Calculated properties

Li₃Ga (Fm3̄m, #225) | PBEsol | net spin moment 0.0 μB per atom
rock-salt LiCl (Fm3̄m, #225), -1.5% biaxial strain parallel to (110) | HSE06@PBE | calculated E_gap 7.8 eV; vs measured: unstrained LiCl (NaCl structure, Fm-3m): band gap 9.4 eV
LuNi₂Al (Fm3̄m, #225) | PBEsol, quasi-harmonic to first order | mean linear thermal expansivity at 300 K calculated with the PBEsol functional 14.1 10⁻⁶/K | average αL (PBEsol, 300–1000 K) 14.7 10⁻⁶/K | PBEsol Grüneisen parameter γ at 300 K 2.01
RbZn2AsTe (I4mm) | r²SCAN with spin-orbit coupling | split-off energy Δ0 at the VBM in r²SCAN 0.524 eV | r2SCAN spin splitting at the valence band maximum 0.000 meV | r2SCAN Rashba coefficient αR at the valence band maximum 0.02 eV Å | CB-edge spin splitting Δc from r2SCAN 0.000 meV | r2SCAN Rashba coefficient αR at the CBM 0.01 eV Å
LiBeSb (P6₃mc, #186) | HSEsol | ΔHf -0.4 eV atom⁻¹
BiSeI (P3m1, #156) | r²SCAN | D_calc 6.28 g/cm^3 | E_compound − E_competing phases 9 meV per atom | atomisation energy per atom 2.51 eV atom⁻¹; vs measured: BiSeI (Pnma): density 7.16 g/cm³ (298 K, X-ray)
Pb2ZrTiO6 (P4mm) | r²SCAN+rVV10 | ΔHf -2.7 eV atom⁻¹
BAlN₂ (P3m1, #156) | PBEsol | calculated lowest direct band-gap energy E_dir 5.005 eV
SbF3 (P63) | r²SCAN+rVV10 | net spin moment 0.0 μB per atom
SiBr₂ (Cmcm, #63) | r²SCAN+rVV10 | ΔHf -0.7 eV atom⁻¹
MgWC₂ (R3̄m, #166) | r²SCAN | ΔHf 0.2 eV atom⁻¹
NbIr (P4/mmm) | LDA | bulk modulus K 295 GPa; vs measured: bulk modulus 301 GPa (CuAu type)
MnCo₃N (Pm3̄m, #221) | r²SCAN | D_calc 7.76 g/cm^3 | atomisation energy per atom 4.59 eV atom⁻¹ | electronic density of states at the Fermi level N(EF) 0.217 per eV per atom
GaAlP₂ (P4̄m2, #115) | PBE+D3(BJ) | cell volume per atom 20 Å³/atom
MgInPTe (Cc) | HSEsol | calculated E_gap 2.2 eV
YCuSn (P6₃mc, #186) | r²SCAN | phonon-limited resistivity along the most conductive direction at 300 K 19.54 μΩ cm | ρ_max/ρ_min over crystal directions 3.01 | phonon-limited resistivity at 77 K from the Ziman formula (r2SCAN) 4.24 μΩ cm | temperature coefficient of resistivity (TCR) due to electron-phonon scattering at 300 K, calculated with r2SCAN 0.356 % per K | electron transport lifetime τtr at 300 K (Drude model, r2SCAN) 52.2 fs | Drude plasma frequency calculated with r2SCAN 1.93 eV
MgZnSe2 (P3m1) | LDA+SOC | calculated E_gap 1.5 eV
Ta₅Re₃Ni₄ (P4/mmm, #123) | r²SCAN | D_calc 16.14 g/cm^3 | E_compound − E_competing phases 8 meV per atom | atomisation energy per atom 7.16 eV atom⁻¹ | electronic density of states at the Fermi level N(EF) 0.33 per eV per atom
InRh(BO3)2 (R-3), start: r²SCAN | G₀W₀@r²SCAN | minimum direct G0W0 band gap (r2SCAN starting point) 4.25 eV | G₀W₀/r²SCAN gap difference Eg(direct) − Eg(fundamental) 0.02 eV
zinc-blende BP (F4̄3m, #216), +3% biaxial strain parallel to (001), zero out-of-plane strain | PBEsol | calculated lowest direct band-gap energy E_dir 3.008 eV; vs measured: BP (F-43m): smallest direct gap 4.25 eV (film, photo- and electroreflectance)
calcite-type ScBO₃ (R3̄c, #167) | GLLB-SC (remark: doubtful) | reciprocal of the direction-averaged inverse hole effective mass 2.309 m0
cubic SrTiO₃ (Pm3̄m, #221) | PBE | ΔHf -3.1 eV atom⁻¹; vs measured: formation enthalpy -1671 kJ/mol (298 K, Kubaschewski's thermochemical tables)
K4CdAs2 (R-3m) | PET-MAD-S 1.6 (machine-learned potential) | ΔHf -0.6 eV atom⁻¹
W₂NbC₃ (P6̄m2, #187) | PBEsol | cell volume per atom 11 Å³/atom
LiBeP (P4/nmm, #129) | r²SCAN | average effective mass of the heavier carrier 0.39 m0
TmTl9 (Cmmm) | r²SCAN | D_calc 11.67 g/cm^3 | electronic density of states at the Fermi level N(EF) 0.485 per eV per atom
N-methylsilanamine at a temperature of 300 °C | PBE-D3 | TS energy on the oxide surface 0.23 eV | surface reaction energy on oxide -0.52 eV | log₁₀ of the saturation dose for coating the hole, in Pa·s 3.70
CsVO₂(SeO₃) (P2₁, #4) | r²SCAN (remark: without LO-TO splitting) | highest Γ-point phonon frequency 987 cm⁻¹
Li₃In₂ (R3̄m, #166) | RPBE (remark: doubtful: it includes the strain energy of another functional's geometry) | ΔHf -0.3 eV atom⁻¹; vs measured: formation enthalpy -130.5 kJ/mol (298 K, solution calorimetry in liquid tin)
TiNi6Si (P4/mmm) | r²SCAN | D_calc 8.16 g/cm^3 | E_compound − E_competing phases 6 meV per atom | atomisation energy per atom 5.10 eV atom⁻¹ | electronic density of states at the Fermi level N(EF) 0.31 per eV per atom
YCo3B2 (P6/mmm) | r²SCAN | DOS near EF (about ±0.4 eV) 0.575 states/eV per atom
rock-salt TaC, -0.8% biaxial strain parallel to (001) | r²SCAN | lowest Γ-point phonon frequency excluding acoustic modes (imaginary reported as negative) 525.2 cm⁻¹ | phonon contribution to the basal-plane electrical resistivity at 300 K 17.13 μΩ cm | ρc (phonon-limited, 300 K) 21.20 μΩ cm | electron-phonon coupling parameter 0.938 | electron mean free path (EMFP) at 300 K 3.910 nm; vs measured: unstrained TaC (fcc, Fm-3m): resistivity 30 μΩ cm (293 K), resistivity 30 μΩ cm (pyrolytic deposit); unstrained TaC (rock salt, Fm-3m): electron–phonon coupling constant 0.65 (powder, by McMillan's formula, specific heat and Tc with McMillan formula)